## LiYSeS (R3m, No. 160)
HSE results
theoretical direct band gap: 3.78 eV
theoretical band gap in the presence of spin-orbit coupling: 2.57 eV

## U(PO4)Cl (Cmcm)
r2SCAN+U results
theoretical direct band gap: 1.63 eV
theoretical band gap in the presence of spin-orbit coupling: 1.44 eV

## ZnV4(PO4)6 (P-1)
HSE results
theoretical direct band gap: 2.81 eV

## HfTiF6 (R-3m, No. 166)
GW (G0W0@r2SCAN) results
theoretical direct band gap: 3.19 eV
theoretical band gap in the presence of spin-orbit coupling: 3.10 eV
quasi-particle pole strength at the valence band top: 0.60
renormalisation factor Z at the conduction-band minimum: 0.82

## PbMoCl6 (C2/c, No. 15)
HSE results
theoretical direct band gap: 1.56 eV

## K2PaF6 (P4_2/mnm, No. 136)
HSE results
theoretical direct band gap: 3.16 eV

## Bi4IrO9 (P1, No. 1)
HSE results
theoretical direct band gap: 0.99 eV

## spinel CdIn2S4, r2SCAN-optimized structure
G0W0@r2SCAN results
theoretical direct band gap: 2.49 eV
observed: smallest direct gap 2.62 eV (300 K, absorption)

## Pb7Bi4Se13 (C2/m, No. 12)
AM05 results
theoretical direct band gap: 0.53 eV
observed: band gap 0.29 eV (monoclinic)

## KNa2O(OH) (I4mm, No. 107)
HSE results
theoretical direct band gap: 3.89 eV
theoretical band gap in the presence of spin-orbit coupling: 3.84 eV

## M-YTaO4
GW (G0W0@r2SCAN) results
theoretical direct band gap: 6.52 eV
quasi-particle pole strength at the valence band top: 0.78
renormalisation factor Z at the conduction-band minimum: 0.82
theoretical band gap in the presence of spin-orbit coupling: 6.35 eV
theoretical spin-orbit-corrected direct band-gap energy: 6.50 eV
observed: band gap 5.0 eV (transmittance)

## C2H3CuN4 (P21/c)
HSE results
theoretical direct band gap: 3.88 eV
theoretical band gap in the presence of spin-orbit coupling: 3.82 eV

## Hf3SnO8 (P1)
HSEsol results
theoretical direct band gap: 5.38 eV
crystallographic density Dx: 9.50 g/cm^3
energy relative to the most stable decomposition products: 36 meV/atom

## Na2ZnGe2Se6 (I4/mcm, No. 140)
r²SCAN results
theoretical direct band gap: 1.82 eV

## CrN2 (P63/mmc)
HSE results
theoretical direct band gap: 0.72 eV
theoretical band gap in the presence of spin-orbit coupling: 0.69 eV

## Cs3Ag2Br2Cl3 (I4/mmm, No. 139)
HSE results
theoretical direct band gap: 3.98 eV
theoretical band gap in the presence of spin-orbit coupling: 3.10 eV

## Ra2MgH2O2 (I4/mmm, No. 139)
HSE results
theoretical direct band gap: 4.42 eV
theoretical band gap in the presence of spin-orbit coupling: 3.96 eV
crystallographic density Dx: 6.79 g/cm^3
energy relative to the most stable decomposition products: 14 meV/atom

## RbScSe2 (P63/mmc)
r2SCAN+rVV10 results
theoretical direct band gap: 2.42 eV

## NpV2PoO8 (Imm2, No. 44)
HSE results
theoretical direct band gap: 0.52 eV

## Ba2Cu3F10 (C2/m)
HSE results
theoretical direct band gap: 3.61 eV

## Fr2LiCeBr6 (Fm-3m, No. 225)
HSE results
theoretical direct band gap: 4.80 eV

## K2CdBe2S4 (C2/m, No. 12)
HSE results
theoretical direct band gap: 3.38 eV
theoretical band gap in the presence of spin-orbit coupling: 3.36 eV

## Rb2Pa2PuSe6 (C2/m, No. 12)
HSE results
theoretical direct band gap: 0.51 eV

## LiTlAgCl3 (P2_1/m, No. 11)
r2SCAN+rVV10 results
theoretical direct band gap: 3.46 eV
theoretical band gap in the presence of spin-orbit coupling: 3.25 eV